Computed values

Crystal & Space group & System & measured & Functional & Remark & Result \\
\hline
CsKSiTe2Se & C2/m, monoclinic & - & - & r2SCAN+rVV10 & - & K quadrupolar coupling constant C_Q (absolute value) 1.57 MHz; highest K NQR frequency 0.794 MHz; principal component of the electric field gradient at the silicon site -2.99 ×10²¹ V/m²; electric field gradient asymmetry η at the silicon nucleus 0.67; principal component of the electric field gradient at the selenium site 30.8 ×10²¹ V/m²; electric field gradient asymmetry η at the selenium nucleus 0.21 \\
YMnCoSi2 & I-4m2, tetragonal & - & - & r²SCAN & - & orbital-resolved DOS at E_F for Y 4d (eV⁻¹ per Y atom) 0.41; orbital-resolved DOS at E_F for Mn 3d (eV⁻¹ per Mn atom) 0.54; orbital-resolved DOS at E_F for Co 3d (eV⁻¹ per Co atom) 1.04; orbital-resolved DOS at E_F for Si 3p (eV⁻¹ per Si atom) 0.24 \\
B2 ErMg (100) on wurtz-stannite Cu2HgSiS4 (010) & - & - & - & r2SCAN+rVV10 & this method failed a lab check: work of separation & ideal work of separation (W_sep) 3.65 J m⁻² \\
Mn2Sb3O6Cl & P2/c & - & - & r2SCAN+U+rVV10 & - & electron band mass 0.79 m_0 \\
TiRuP & Pnma, orthorhombic & - & - & r²SCAN & - & heat of formation -1.11 eV per atom \\
CdZn3W4Se16 & P2, monoclinic & - & - & PET-OMAD-S (machine-learned potential) & - & lowest Γ-point phonon frequency excluding acoustic modes (imaginary reported as negative) 28.98 cm-1 \\
CrPt & P4/mmm, tetragonal & - & - & GGA-PBEsol & - & heat of formation -0.17 eV per atom \\
Mg4ZrAg & P4/mmm, tetragonal & - & - & r²SCAN & - & 11 component of the elastic stiffness tensor in Voigt notation 91.0 GPa; 12 component of the elastic stiffness tensor in Voigt notation 45.5 GPa; 13 component of the elastic stiffness tensor in Voigt notation 45.2 GPa; 33 component of the elastic stiffness tensor in Voigt notation 68.7 GPa; 44 component of the elastic stiffness tensor in Voigt notation 61.7 GPa; 66 component of the elastic stiffness tensor in Voigt notation 44.6 GPa \\
BaCa(CO3)2 & P321 & - & - & an estimate of Ce³⁺'s light (r2SCAN+U ΔSCF and a learned potential's force constants) & - & estimated ΔE_Stokes(Ce³⁺) 0.32 eV; estimated PL linewidth of each Ce(III) doublet component at room temperature 229 meV \\
ilmenite-type lithium tantalate & - & - & LiTaO3 (3m, R3c): density 7.45 g/cm³ (single crystal); LiTaO3 (hexagonal, R3c): formation enthalpy -2.9418 eV/atom (298 K) & r²SCAN & - & E_hull 53 meV/atom; E_coh 6.50 eV per atom; theoretical density 7.01 g/cm^3; heat of formation with spin-orbit effects included -2.891 eV per atom \\
Be3Mn4Si3O12S & P-43n & - & volume 12.14 Å³/atom (diffraction) & revTPSS & - & average volume per atom 12.4 A^3/atom \\
BaPdPtGa2 & P4/nmm, tetragonal & - & - & r²SCAN & - & electric field gradient asymmetry η at the barium nucleus 0.00; principal component of the electric field gradient at the palladium site 9.85 ×10²¹ V/m²; electric field gradient asymmetry η at the palladium nucleus 0.00 \\
monoclinic gallium oxide & - & Be–N complex (Be_Ga–N_O) & - & r²SCAN & the host may rearrange around Be_Ga–N_O(+3) & pairing energy (positive means attraction) for (Be_Ga–N_O)^{+3} from Be_Ga^{0} + N_O^{+3} 1.94 eV \\
bismuth telluride & P21/m, monoclinic & - & Bi2Te3 (R-3m): band gap 0.15 eV (300 K) & LDA & - & computed band gap 0.81 eV \\
L12 scandium trialuminide & - & neutral Sc vacancy, scandium-rich, 32 atoms/cell & - & r²SCAN & - & formation energy E_f 2.59 eV \\
La3Mg2Sn & Cmmm, orthorhombic & - & - & r²SCAN & - & 11 component of the elastic stiffness tensor in Voigt notation 83.2 GPa; 12 component of the elastic stiffness tensor in Voigt notation 3.5 GPa; 13 component of the elastic stiffness tensor in Voigt notation 34.0 GPa; 22 component of the elastic stiffness tensor in Voigt notation 68.3 GPa; 23 component of the elastic stiffness tensor in Voigt notation 40.9 GPa; 33 component of the elastic stiffness tensor in Voigt notation 54.0 GPa \\